zinc-blende CdS [F-43m], +2.4% uniaxial strain along [111]
functional: GW (G0W0@PBE)
calculated band gap: 1.85 eV
measured: unstrained CdS (sphalerite, F-43m): band gap = 2.4 eV

Ca1 Ga1 Si1 [P63/mmc]
functional: r²SCAN
magnetic moment: 0.00 μB per atom

rocksalt strontium monoselenide, biaxially strained by +1.5% in the (001) plane
functional: r²SCAN
calculated smallest direct gap: 3.298 eV
measured: unstrained SrSe (NaCl type, Fm-3m): smallest direct gap = 4.47 eV (single crystal, 2 K, direct gap at X point)

K3Cu3P2 [R-3m]
functional: HSEsol
volume: 22.9 Å³ per atom
measured: volume = 23.53 Å³/atom (diffraction)

ordered Hf0.25Zr0.75 [P-6m2], treated as non-magnetic
functional: r²SCAN
calculated band gap: 0.00 eV

rocksalt calcium monoselenide, biaxially strained by -3% in the (001) plane
functional: PBEsol
hole mass (harmonic mean over directions): 0.362 m_e
energy relative to the unstrained cell: 21.31 meV/atom
mean in-plane stress, positive in tension: -4.819 GPa

B7 Fe1 V2 [R-3m]
functional: PBE
density: 5.06 g/cm³
energy above competing phases: 34 meV/atom
cohesive energy: 6.45 eV/atom
states at Fermi level: 0.32 per eV per atom

Au2 Hf1 Zn1 [Fm-3m]
functional: PBEsol
volume: 17.1 Å³ per atom